In the lab, ClNaO3 (P213) shows a highest zone-centre phonon of 984 cm⁻¹ (Raman). At the r2SCAN level, cubic ClNaO3 (remark: without LO-TO splitting) shows a top zone-centre optical mode of 992 cm⁻¹.
At the HSE06 level, orthorhombic MnNaS3Zr (Cmcm) shows a calculated bandgap energy of 0.00 eV.
According to HSE06, monoclinic BaO12Rh2Se4 (P2/c) has a calculated E_g^dir of 3.40 eV and a calculated E_g^SOC of 3.39 eV.
According to LDA, cubic AgAlGe (F-43m) has a frequency of the lowest Γ-point optical mode (negative values denote imaginary frequencies) of 118.9 cm⁻¹.
At the r2SCAN level, Sr5Mg4Ga4 (I4/m) shows a minimum magnesium–gallium bond distance d_min of 2.84 angstrom and a minimum strontium–gallium bond distance d_min of 3.33 angstrom.
At the r2SCAN level, Ca2Pd3O8 (R-3m) shows an electronic dielectric constant of 6.23, an ε_0 − ε_∞ of 4.35, a refractive index n of 2.50, a birefringence magnitude of 0.638, a sub-bandgap reflectance of 0.183 and an α_e of 25.4 Å³ per formula unit.
At the rVV10 level, LiGdF4 (I41/a) shows a ΔH_f of -3.88 eV per atom.
At the r2SCAN level, sarabauite (CaO10S6Sb10) shows a hydrostatic pressure coefficient of the energy gap of -8.8 meV/GPa, a calculated dE_g/d ln V of 0.24 eV, a calculated direct band gap deformation potential ∂E_g,dir/∂ln V of 0.37 eV and a bulk modulus −V(∂P/∂V) of 27.3 GPa.
According to HSE06, triclinic C7S8SiY16 (P-1) has a V/N of 19.5 Å^3/atom.
At the r2SCAN+U level, triclinic Cu3HfO5 (P-1) shows a theoretical density of 7.67 g/cm³ and an energy relative to competing phases of 78 meV atom⁻¹.
At the r2SCAN+rVV10 level, triclinic C4H9N3O6 (P1) shows an effective electron mass at 20° to the [1−10] direction of 9.7 m₀ and an effective electron mass at 3° to the [110] direction of 14 m₀.
According to r2SCAN + SOC, positive charge carriers (holes) in orthorhombic GaLaOSe2 (Pca2_1) has a maximum power factor per unit relaxation time (PF/τ) at room temperature of 3.2 ×10¹⁰ W/(m K² s), a maximum power factor per unit relaxation time (PF/τ) at 600 K of 11 ×10¹⁰ W/(m K² s) and a maximum power factor per unit relaxation time (PF/τ) at 900 K of 20 ×10¹⁰ W/(m K² s).
According to r2SCAN, the (100) surface of NaPb3 (Pm-3m) (ending in half a plane of NaPb over 2 Pb) has a Na surface-atom displacement along the outward normal, referenced to the slab center of -0.25 angstrom and a Pb surface-atom displacement along the outward normal, referenced to the slab center of -0.25 angstrom.
At the N12 level, BaCaSe2 (P63/mmc) shows a frequency of the lowest Γ-point optical mode (negative values denote imaginary frequencies) of 51.66 cm⁻¹, a direction-averaged optical dielectric constant of 5.618, a static refractive index n(0) averaged over directions of 2.370 and a birefringence n_∥ − n_⊥ relative to the optic axis of 0.117.
At the optB86b-vdW level, A15 Cr3Pt shows a frequency of the lowest Γ-point optical mode (negative values denote imaginary frequencies) of 79.71 cm⁻¹.
According to r2SCAN with HSE06 band edges, an oxygen substitutional on phosphorus in tetragonal BeMgP4Sn2 (I-4) (growth conditions giving the lowest defect formation energy) has a defect formation enthalpy with the Fermi energy at midgap of 2.94 eV.